orthorhombic cesium tetrafluoroantimonate(III) (Pmmn) by r²SCAN+rVV10 => energy of formation -2.69 eV per atom
monoclinic Li4CuF6 (C2/m) by r²SCAN => density 3.28 g/cm³, energy above competing phases 52 meV/atom, cohesive energy 4.16 eV/atom
tetragonal NaZn2Ga2 (I4/mmm) by GGA-PBEsol => density of states within about 0.2 eV of the Fermi level 0.412 states/eV per atom
CaLaTc4Si4 (P4/mmm) by r²SCAN => mean linear thermal expansion at 300 K in the full quasi-harmonic approximation by r2SCAN 7.5 10⁻⁶/K, share of the other modes' expansion at 300 K that stiffening modes cancel, by r2SCAN 0.0 %
monoclinic LaLu2Pt2 (P21/m) by GGA-PBEsol => density 11.88 g/cm³, states at Fermi level 0.67 per eV per atom
Al4GeO8 (C2/m) by GGA-PBE => lattice constant a 11.84 Å, lattice constant b 2.946 Å, lattice constant c 9.234 Å, density 3.859 g/cm³, mean distance to the nearest neighbour 1.813 Å, β of the conventional cell 124.5 ° [experimental value: Al4GeO8 (phase not stated): density = 3.63 g/cm³]
Li2TiGeO5 (P1) by r²SCAN+rVV10 => energy of formation -2.42 eV per atom
CaAuH (P4/nmm) by HSE => calculated least direct gap 0.74 eV, calculated band gap with spin-orbit coupling 0.54 eV, density 7.49 g/cm³, energy above competing phases 57 meV/atom
wurtzite copper(I) hydride by HSE => calculated least direct gap 2.41 eV
CsCl-type SbIn (Pm-3m) by SevenNet-0 (machine-learned potential) (remark: without LO-TO splitting) => top optical phonon 50 cm⁻¹ [experimental value: SbIn (zincblende, F-43m): highest zone-centre phonon = 179.6 cm⁻¹ (300 K, polarized micro-Raman)]
tetragonal CsScCl2F2 (P4/mmm) by r²SCAN+rVV10 => net moment 0.00 μB per atom
monoclinic MnNiCl2I2 (Cm), 2D sheet, layer count 1 by rev-vdW-DF2 => cleavage energy 0.24 J/m²
half-Heusler lithium zinc phosphide by GW (G0W0@PBE) => calculated smallest direct gap 2.437 eV
cubic InAl3As4 (P-43m) by GGA-PBEsol => lattice constant a 5.778 Å, density 4.266 g/cm³, mean distance to the nearest neighbour 2.486 Å
tetragonal UCo2BeSi (P4/nmm), nonmagnetic calculation by r²SCAN => density 9.96 g/cm³, cohesive energy 4.94 eV/atom, states at Fermi level 0.922 per eV per atom
triclinic LiWF6 (P-1) by r²SCAN+U => volume 12.8 Å³ per atom
trigonal HfTiN2 (P3m1), under uniaxial strain of -0.5% in the [1-100] direction by GGA-PBEsol => calculated band gap 0.00 eV
rhombohedral GaAlN2 (R3m) by CHGNet 0.3.0 (machine-learned potential) => volume 11.2 Å³ per atom
tetragonal Mo4CdB4 (P-4m2) by r²SCAN+rVV10 => density 8.73 g/cm³, cohesive energy 6.04 eV/atom, states at Fermi level 0.291 per eV per atom
cubic Cs2TlBi (Fm-3m) by HSE => calculated least direct gap 0.92 eV
trigonal Zr3CCl4 (P3m1) by vdW-DF3-opt2 => energy of formation -1.78 eV per atom
Mo3Ag (Pm-3m) by GGA-PBEsol => elastic constant C44 164.4 GPa, Drude plasma energy (mean over directions) 6.792 eV, resistivity times mean free path, ρλ (mean over directions) 7.378 10⁻¹⁶ Ω m², Poisson's ratio (Hill average) 0.324, longitudinal speed of sound in a polycrystal 5.927 km/s, transverse speed of sound in a polycrystal 3.026 km/s
cubic Laves phase Au2Na, using the Au2Pb cell parameters by GGA-PBE => density of states within about 0.2 eV of the Fermi level 0.266 states/eV per atom
tetragonal Li2PbZrF8 (I-4) by r²SCAN => electronic permittivity by r2SCAN 2.57
rhombohedral NaLiCo2O4 (R-3m), 1:1 superlattice by GGA-PBE => hole mass (harmonic mean over directions) 3.914 m_e
BaSi2B2O8 (P-3) by HSE => calculated least direct gap 7.13 eV
hexagonal Ir3Pt (P-6m2) by GGA-PBEsol => resistivity at 300 K 15.5 μΩ cm
monoclinic LuSe2 (P21/c) by r²SCAN+rVV10 => calculated band gap 0.26 eV
WAlC2 (P3m1) by PET-MAD-S 1.6 (machine-learned potential) (remark: without LO-TO splitting) => top optical phonon 794 cm⁻¹
tetragonal scandium trialuminide (I4/mmm) by r²SCAN with the coupling to phonons => Sommerfeld coefficient γ in r2SCAN 5.06 mJ/(mol K²)
tetragonal La2ZnO4 (I4/mmm) by evGW0 => calculated band gap 2.70 eV
orthorhombic Mg3ZnS3Se (Pmm2) by GGA-PBEsol => volume 22.5 Å³ per atom